compound; symmetry; experiment; functional; result
langasite-type Sr3Fe3SbSi2O14; -; -; r2SCAN+U; "shear modulus 35 GPa; Young's modulus 93 GPa"
MoFe3Al6Si2; P4/mmm, tetragonal; -; r²SCAN; "shear modulus 127.8 GPa; Young's modulus 295 GPa"
Zr5O2N; C2/c, monoclinic; -; DFT-LDA; "shear modulus 113 GPa; Young's modulus 286 GPa"
Fe4Nb2O9; Cc; Fe4Nb2O9 (trigonal, corundum-derived, P-3c1): bulk modulus 155 GPa (powder, 300 K, high-pressure XRD equation of state); r2SCAN+U; "shear modulus 47.2 GPa; Young's modulus 129 GPa; Poisson ratio 0.37; density 5.44 g/cm³; hydrostatic bulk modulus 164 GPa; universal anisotropy index 0.29"
LaYMn2Si2C; Cm, monoclinic; -; r²SCAN; "shear modulus 65.8 GPa; Young's modulus 159 GPa; Poisson ratio 0.21; density 5.44 g/cm³; hydrostatic bulk modulus 89.9 GPa; universal anisotropy index 0.45"
RhIrP6; C2/m; -; r²SCAN; "shear modulus 118 GPa; Young's modulus 288 GPa; Poisson ratio 0.22; density 6.16 g/cm³; hydrostatic bulk modulus 172 GPa; universal anisotropy index 0.00"
Ba3Fe2O5Br2; I213, cubic; -; r2SCAN+U; "shear modulus 23.4 GPa; Young's modulus 62.8 GPa; Poisson ratio 0.35; density 4.93 g/cm³; hydrostatic bulk modulus 67.6 GPa; universal anisotropy index 0.39"
clinohedrite (CaZnSiO4·H2O); -; density 3.33 g/cm³ (clinohedrite, measured specific gravity); r²SCAN; "shear modulus 46.5 GPa; Young's modulus 120 GPa; Poisson ratio 0.29; density 3.35 g/cm³; hydrostatic bulk modulus 95.2 GPa; universal anisotropy index 0.27"
Y2Ni2Ag; P4/mbm; -; r²SCAN; "shear modulus 31.2 GPa; Young's modulus 83.6 GPa; Poisson ratio 0.34; density 6.96 g/cm³; hydrostatic bulk modulus 86.4 GPa; universal anisotropy index 0.23"
Cs2SiSe3; C2/m, monoclinic; -; GGA-PBEsol; "shear modulus 6 GPa; Young's modulus 15 GPa"
Sc2Zr5O13; R3, rhombohedral; Sc2Zr5O13 (R-3): density 5420 kg/m³; r²SCAN; "shear modulus 100 GPa; Young's modulus 259 GPa; Poisson ratio 0.29; density 5.45 g/cm³; hydrostatic bulk modulus 211 GPa; universal anisotropy index 0.53"
LiYbPb; P-6m2, hexagonal; -; r²SCAN; "shear modulus 34 GPa; Young's modulus 79 GPa"
Sr2Ca2Pt3; R-3m, rhombohedral; -; r²SCAN; "shear modulus 23.4 GPa; Young's modulus 60.6 GPa; Poisson ratio 0.29; density 7.70 g/cm³; hydrostatic bulk modulus 48.5 GPa; universal anisotropy index 0.35"
CoPdPt2; P4/mmm, tetragonal; -; r²SCAN; "shear modulus 90.6 GPa; Young's modulus 240 GPa; Poisson ratio 0.32; density 16.2 g/cm³; hydrostatic bulk modulus 226 GPa; universal anisotropy index 0.77"
CaIr2P; I41/amd; -; r²SCAN; "shear modulus 80.8 GPa; Young's modulus 210 GPa; Poisson ratio 0.30; density 10.9 g/cm³; hydrostatic bulk modulus 173 GPa; universal anisotropy index 0.32"
BaCaVF7; P21/c; -; r2SCAN+U; "shear modulus 23.5 GPa; Young's modulus 62.0 GPa; Poisson ratio 0.32; density 4.20 g/cm³; hydrostatic bulk modulus 56.4 GPa; universal anisotropy index 0.91"
Y6SiSe2S3; C2/m, monoclinic; -; r²SCAN; "shear modulus 52.7 GPa; Young's modulus 131 GPa; Poisson ratio 0.24; density 4.96 g/cm³; hydrostatic bulk modulus 85.4 GPa; universal anisotropy index 0.94"
CsLaCdS3; Cmcm, orthorhombic; -; r2SCAN+rVV10; "shear modulus 16 GPa; Young's modulus 40 GPa"
Bi2CuVO7; P-1, triclinic; -; r²SCAN; "shear modulus 34.8 GPa; Young's modulus 90.5 GPa; Poisson ratio 0.30; density 7.14 g/cm³; hydrostatic bulk modulus 64.2 GPa; universal anisotropy index 1.4"
Hf9HgPb2; P4/mmm, tetragonal; -; r²SCAN; "shear modulus 57 GPa; Young's modulus 146 GPa"
MnCu3Zn12; P4/mmm, tetragonal; -; r²SCAN; "shear modulus 41.8 GPa; Young's modulus 111 GPa; Poisson ratio 0.33; density 8.04 g/cm³; hydrostatic bulk modulus 110 GPa; universal anisotropy index 2.3"
Sr3WO6 (tristrontium tungstate); P21/c, monoclinic; -; r²SCAN; "shear modulus 53.8 GPa; Young's modulus 140 GPa; Poisson ratio 0.30; density 6.11 g/cm³; hydrostatic bulk modulus 117 GPa; universal anisotropy index 0.43"
Co2GaAl; P4/mmm, tetragonal; -; r²SCAN; "shear modulus 116 GPa; Young's modulus 285 GPa; Poisson ratio 0.23; density 7.73 g/cm³; hydrostatic bulk modulus 175 GPa; universal anisotropy index 0.38"
Mg3ZrRh4; R-3m, rhombohedral; -; r²SCAN; "shear modulus 66.6 GPa; Young's modulus 173 GPa; Poisson ratio 0.30; density 7.73 g/cm³; hydrostatic bulk modulus 142 GPa; universal anisotropy index 0.07"